Calculations on K2LiCrH6 (P-3m1) with r²SCAN yield an E above hull of 0.0 meV/atom, an E_coh of 2.41 eV atom⁻¹ and a mass density of 1.70 g cm⁻³.
With r²SCAN, we obtain for ZrAs2O7 (P21/c) a mean atoms-in-molecules (AIM) basin volume for Zr of 10.1 Å^3, a mean atoms-in-molecules (AIM) basin volume for As of 7.8 Å^3 and a mean atoms-in-molecules (AIM) basin volume for O of 17.6 Å^3.
With HSE06 + spin-orbit coupling, we obtain for free carriers (electrons) in Zr2N2Se (P63/mmc) a thermoelectric power (TEP) at 300 K with doping of 1e+18 per cubic centimetre of -442 μV K⁻¹, a thermoelectric power (TEP) at 300 K with doping of 1e+19 per cubic centimetre of -249 μV K⁻¹, a thermoelectric power (TEP) at 300 K with doping of 1e+20 per cubic centimetre of -89 μV K⁻¹ and a thermoelectric power (TEP) at 300 K with doping of 1e+21 per cubic centimetre of -23 μV K⁻¹.
With r2SCAN+U, we obtain for Suzuki-type Na6MnCl8 a Mn 3d orbital occupancy per atom of 5.2, a centroid of the occupied Mn 3d PDOS (E_VBM = 0) of -2.62 eV, a Cl 3p orbital occupancy per atom of 5.7 and a centroid of the occupied Cl 3p PDOS (E_VBM = 0) of -1.99 eV.
With r2SCAN+rVV10, we obtain for CuSe2Br (P21/c) a mean phonon frequency ⟨ω⟩ for Cu atoms of 130 cm-1, a mean phonon frequency ⟨ω⟩ for Se atoms of 147 cm-1 and a mean phonon frequency ⟨ω⟩ for Br atoms of 106 cm-1.
Calculations on CoO2 (Pnnm) with r2SCAN+U yield a d ln M/d ln V of 0.44 and an inverse volume compressibility of 245 GPa.
With optB88-vdW, we obtain for Bi3O4I (P4/mmm) a calculated VBM–CBM gap of 1.31 eV.
With r2SCAN+rVV10, we obtain for Ba2Au2P (C2/m) an ε″ (interband, 3 eV) of 8.9 and an ε″ (interband, 5 eV) of 5.3.
With Stillinger-Weber (force field), we obtain for Cd8SeTe7 (P-4m2) a bulk elastic modulus of 44 GPa.
Calculations on Ag2Se (Pnma) with HSE06 yield a calculated smallest direct gap of 0.36 eV, a calculated Eg^SOC of 0.26 eV and a calculated smallest direct gap including spin–orbit coupling (SOC) of 0.33 eV. In the lab, Ag2Se (P212121) shows a band gap of 0.2 eV (polycrystal). In the lab, Ag2Se (β) shows a band gap of 0.07 eV.
Calculations on a (110) film of Y8RuCu2 (about 10 Å thick (on the ordered crystal's own axes)) with HSE06 yield a work function Φ of 2.98 eV.
Calculations on Mg2FeH6 (Fm-3m) (at 10 gigapascals) with B3LYP yield a calculated VBM–CBM gap of 4.68 eV.
With r2SCAN+rVV10 shifted to the HSE06 gap, we obtain for Zr3Br2Cl4 (P3m1) a calculated energy difference ΔE (absorption onset minus band gap) of 0.89 eV and a direct absorption edge (α = 10 μm⁻¹) of 1.98 eV.
Calculations on a nanosheet of WS2 (biaxial strain ε∥ = -1%) with WC yield an electron affinity χ of 3.64 eV.
With HSE06, we obtain for Ag3AlGa2S6 (P31m) a mass density of 5.025 g cm⁻³, a mean nearest-neighbour distance of 2.423 Å, a length of lattice vector a of 6.163 Å, a unit-cell parameter c of 6.856 Å, an average distance d_avg from Al to the 6 nearest atoms of 2.426 Å and an average distance d_avg from Ga to the 6 nearest atoms of 2.463 Å.
With r²SCAN, we obtain for YZnSn (P63/mmc) a N(E) within ~0.4 eV of EF of 0.174 states/eV per atom.
With PET-OMat-S (machine-learned potential), we obtain for NiIrCu6 (P4/mmm) a formation energy per atom of 0.07 eV atom⁻¹.
With r²SCAN, we obtain for tetragonal TiRh a mean-field transition temperature TMF of 108 K, a paramagnetic Curie temperature θp of 70 K and a spin-wave bandwidth of 299 meV.
Calculations on RbGa2Bi2 (I4/mmm) with r2SCAN+rVV10 yield a rubidium electric field gradient (Vzz) of -0.51 ×10²¹ V/m², an asymmetry parameter of the electric field gradient at Rb of 0.00, an unsigned quadrupole coupling constant (QCC) of Rb of 1.63 MHz, a highest-frequency Rb NQR line of 0.817 MHz, a gallium electric field gradient (Vzz) of -2.05 ×10²¹ V/m² and an asymmetry parameter of the electric field gradient at Ga of 0.00.
With HSE06, we obtain for the Y-Zn pair (Y_Al–Zn_Al) in AlN a donor level (0/1+) above Ev of 0.18 eV, a donor level (0/1+) below Ec of 5.42 eV, an acceptor level (1-/0) above Ev of 1.07 eV and an acceptor level (1-/0) below Ec of 4.52 eV.
With r2SCAN+rVV10, we obtain for the cubic Pb (100)/cubic ZnS (110) interface, lattice match 2 (remark: this method failed a lab check: work of separation) a work of separation of 0.363 J/m^2.
With r²SCAN, we obtain for Rb3NbF7 (Cm) a width of the fully spin-polarized energy window below the VBM of 4.98 eV and an opposite-spin conduction band edge above the CBM of 0.58 eV.
Calculations on C36H20F8N4O8 (P-1) with r2SCAN+rVV10 yield an average volume per atom of 9.8 Å^3/atom.
Calculations on Y2FeIr2 (Immm) with r²SCAN yield a shear elastic modulus of 41.4 GPa, a modulus of elasticity of 113 GPa, a Poisson ratio (ν) of 0.36, a mass density of 10.4 g cm⁻³, an inverse volume compressibility of 134 GPa and a universal anisotropy index (5G_V/GR + KV/KR − 6) of 0.56.